We ran r²SCAN on PuFeH5 (Immm) and found that its heat of formation is -0.27 eV/atom.
We ran r²SCAN on davidlloydite (Zn3(AsO4)2·4H2O) and found that its average Zn vibrational frequency ωav is 175 cm⁻¹, its average H vibrational frequency ωav is 1697 cm⁻¹, its average As vibrational frequency ωav is 328 cm⁻¹ and its average O vibrational frequency ωav is 447 cm⁻¹.
When Ti3MoN4 (R-3m) is calculated with LDA (remark: doubtful: it includes the strain energy of another functional's geometry), the heat of formation is -2.03 eV/atom.
We ran r²SCAN+rVV10 on a (11-28) slab of SrCaAu2As2 (P-6m2, hexagonal) and found that its surface energy σ is 0.88 J/m2.
When Na3Li2ReO6 (C2/m, monoclinic) is calculated with HSE06, the calculated minimum direct band gap is 3.76 eV, the calculated fundamental gap including spin–orbit effects is 3.60 eV and the calculated minimum direct band gap with spin-orbit coupling is 3.67 eV.
We ran HSE06 on Bi2SbS (R-3m) and found that its heat of formation is 0.02 eV/atom.
When recoil-free γ-ray resonance absorption by iridium-193 in PtIr2Te6 (C2/m, monoclinic) is calculated with r²SCAN+rVV10, the Ir Mössbauer isomer shift with respect to iridium metal is -0.61 mm/s.
When Mn2Pd4Cu3 (C2/m, monoclinic) is calculated with r²SCAN, the nearest-neighbour spacing d(Cu–Cu) is 2.55 Å, the nearest-neighbour Pd–Cu distance is 2.60 Å and the nearest-neighbour Mn–Pd distance is 2.65 Å.
When a (100) slab of Co5Ni2 (C2/m, monoclinic) (terminated by a half layer of Co, with Ni, Co and Co beneath) is calculated with r²SCAN, the work function is 4.39 eV.
When Hf3RhPd2Al3 (P-62m) is calculated with r²SCAN, the hyperbolic bandwidth is 0.00 eV and the mean imaginary part of the interband dielectric function from 800 to 2500 nm is 39.
We ran r²SCAN on SrMg6Si2 (P4/mmm, tetragonal) and found that its 3p-projected electron count per Si site in the occupied bands is 4.0 and its silicon 3p band centre (filled states only, Fermi level at zero) is -2.58 eV.
When Co3Si (Pmmn, orthorhombic) is calculated with r²SCAN, the L* (CIELAB colour) is 83, the color coordinate a* is 0.00, the CIE 1976 b* coordinate is 4 and the CIELAB chroma C* is 4.
When Hg2CdZnS4 (I-42m) is calculated with r²SCAN, the NLO coefficient d_powder is 41.1 pm/V, the maximum SHG coefficient d for parallel pump and harmonic polarizations is 56.1 pm/V and the Miller's ratio is 0.169 pm/V.
We ran HSE06 on the Ba(3d5/2) photoemission peak of BaCuP2O7 (P-1, triclinic) and found that its BE relative to the VBM is 773.24 eV.
When Ca4Bi2O9 (P21/c, monoclinic) is calculated with r²SCAN shifted to the HSE06 gap, the long-wavelength limit of the optical refractive index n∞ is 2.08, the high-frequency dielectric constant ε∞ is 4.31, the index of refraction at 589 nm is 2.19, the Δn (long-wavelength limit) is 0.025, the birefringence (λ = 589 nm) is 0.046 and the direct absorption onset at α = 1 μm⁻¹ is 2.60 eV.
When Na3USn2Te6 (C2/m, monoclinic) is calculated with r²SCAN+rVV10, the hole effective mass along the a axis is 0.54 m0, the b-axis hole effective mass is 0.66 m0 and the hole effective mass perpendicular to the ab plane is 4.2 m0.
When magnesium telluride (MgTe) (P63/m, hexagonal) is calculated with r²SCAN+rVV10, the 5s-projected electron count per Te site in the occupied bands is 1.9, the barycentre of the filled part of the Te 5s band referenced to the valence band edge Ev is -9.81 eV, the 5p-projected electron count per Te site in the occupied bands is 5.3 and the barycentre of the filled part of the Te 5p band referenced to the valence band edge Ev is -1.28 eV.
We ran r²SCAN on Ti3Ru2Pt (P4/mmm, tetragonal) and found that its heat of formation is -0.83 eV/atom.
When HfMo2N (P4/nmm, tetragonal) is calculated with r²SCAN, the heat of formation is -0.95 eV/atom.
We ran r²SCAN+rVV10 shifted to the HSE06 gap on Rb2UOS3 (Immm, orthorhombic) and found that its calculated optical absorption onset relative to Eg is 0.02 eV, its direct absorption onset at α = 10 μm⁻¹ is 2.04 eV and its ideal solar cell efficiency for a 0.5 μm thick absorber with direct absorption only is 28.6 %.
When Ti3SnO7 (P21/m, monoclinic) is calculated with r²SCAN, the electron effective mass along b is 1.3 m0 and the effective electron mass at 2° to the a* axis is 15 m0.
We ran r²SCAN+rVV10 with HSE06 band edges on a tin selenide (010) (Cmcm)/rhombohedral potassium lanthanum sulfide (10-14) junction and found that its valence-band offset (SnSe minus KLaS2) is 1.86 eV and its conduction-band offset (SnSe minus KLaS2) is -1.09 eV.
We ran r²SCAN on baddeleyite-type titanium dioxide (P21/c, monoclinic) and found that its bulk elastic modulus is 186 GPa. When it is measured, the bulk modulus is 290 GPa (powder, high-pressure X-ray diffraction).
When BiScSbO6 (P-31c, trigonal) is calculated with r²SCAN, the bulk resistivity times mean free path along the axis where the product is largest is 43.2 ×10⁻¹⁶ Ω m².